IrRhTi$_{6}$ [Cmmm, no. 65] | r2SCAN | rigidity modulus 70.7 GPa | modulus of elasticity in tension 185 GPa | Poisson's ratio σ 0.31 | density ρ 7.71 g/cc | bulk modulus B 158 GPa | universal anisotropy 0.03
Sn$_{6}$FeY$_{2}$ [Cmmm, no. 65] | r2SCAN | rigidity modulus 40.7 GPa | modulus of elasticity in tension 101 GPa | Poisson's ratio σ 0.24 | density ρ 7.03 g/cc | bulk modulus B 64.3 GPa | universal anisotropy 0.14
SrPdAl9 [P63/mmc] | r2SCAN | rigidity modulus 35.8 GPa | modulus of elasticity in tension 93.0 GPa | Poisson's ratio σ 0.30 | density ρ 3.52 g/cc | bulk modulus B 76.5 GPa | universal anisotropy 0.55
alpha-tin(II) oxide | PBEsol | rigidity modulus 27 GPa | modulus of elasticity in tension 66 GPa
Mg$_{5}$Y$_{2}$La [I4/mmm, no. 139] | r2SCAN | rigidity modulus 25.8 GPa | modulus of elasticity in tension 63.8 GPa | Poisson's ratio σ 0.24 | density ρ 3.34 g/cc | bulk modulus B 40.1 GPa | universal anisotropy 1.4
Al$_{2}$Ta$_{3}$ [P4$_{1}$32, no. 213] | r2SCAN | rigidity modulus 108 GPa | modulus of elasticity in tension 271 GPa | Poisson's ratio σ 0.25 | density ρ 11.8 g/cc | bulk modulus B 183 GPa | universal anisotropy 0.04
Gd2SCl4 [C2/c] | r2SCAN | rigidity modulus 22.4 GPa | modulus of elasticity in tension 58.8 GPa | Poisson's ratio σ 0.31 | density ρ 4.85 g/cc | bulk modulus B 50.0 GPa | universal anisotropy 1.0
Mo$_{6}$NiTe$_{8}$ [P1, no. 1] | r2SCAN+rVV10 | rigidity modulus 28 GPa | modulus of elasticity in tension 71 GPa
trititanium aluminide [P6$_{3}$/mmc, no. 194] | PBEsol | rigidity modulus 63 GPa | modulus of elasticity in tension 161 GPa; vs observed: shear modulus 59 GPa, Young's modulus 145 GPa (polycrystal, 298 K, stoichiometric binary)
TaNb14Ge [P4/mmm] | r2SCAN | rigidity modulus 35.7 GPa | modulus of elasticity in tension 100 GPa | Poisson's ratio σ 0.40 | density ρ 9.02 g/cc | bulk modulus B 174 GPa | universal anisotropy 0.50
Bi$_{2}$TeS$_{2}$ [R3m, no. 160] | r2SCAN+rVV10 | rigidity modulus 21 GPa | modulus of elasticity in tension 52 GPa
Cu$_{5}$CaSi$_{2}$ [Immm, no. 71] | r2SCAN | rigidity modulus 45.0 GPa | modulus of elasticity in tension 118 GPa | Poisson's ratio σ 0.31 | density ρ 5.85 g/cc | bulk modulus B 102 GPa | universal anisotropy 1.3
Sc$_{6}$As$_{5}$P [C2/m, no. 12] | r2SCAN | rigidity modulus 62.1 GPa | modulus of elasticity in tension 153 GPa | Poisson's ratio σ 0.23 | density ρ 4.62 g/cc | bulk modulus B 93.4 GPa | universal anisotropy 0.35
Rb$_{2}$GeS$_{3}$ [C2/m, no. 12] | r2SCAN+rVV10 | rigidity modulus 7 GPa | modulus of elasticity in tension 19 GPa
In$_{12}$CuCa$_{4}$ [Im$\bar{3}$m, no. 229] | r2SCAN | rigidity modulus 23.0 GPa | modulus of elasticity in tension 59.2 GPa | Poisson's ratio σ 0.29 | density ρ 6.26 g/cc | bulk modulus B 46.7 GPa | universal anisotropy 0.01
Cu6GaGe [P-6m2] | r2SCAN | rigidity modulus 52.3 GPa | modulus of elasticity in tension 140 GPa | Poisson's ratio σ 0.34 | density ρ 8.87 g/cc | bulk modulus B 146 GPa | universal anisotropy 0.09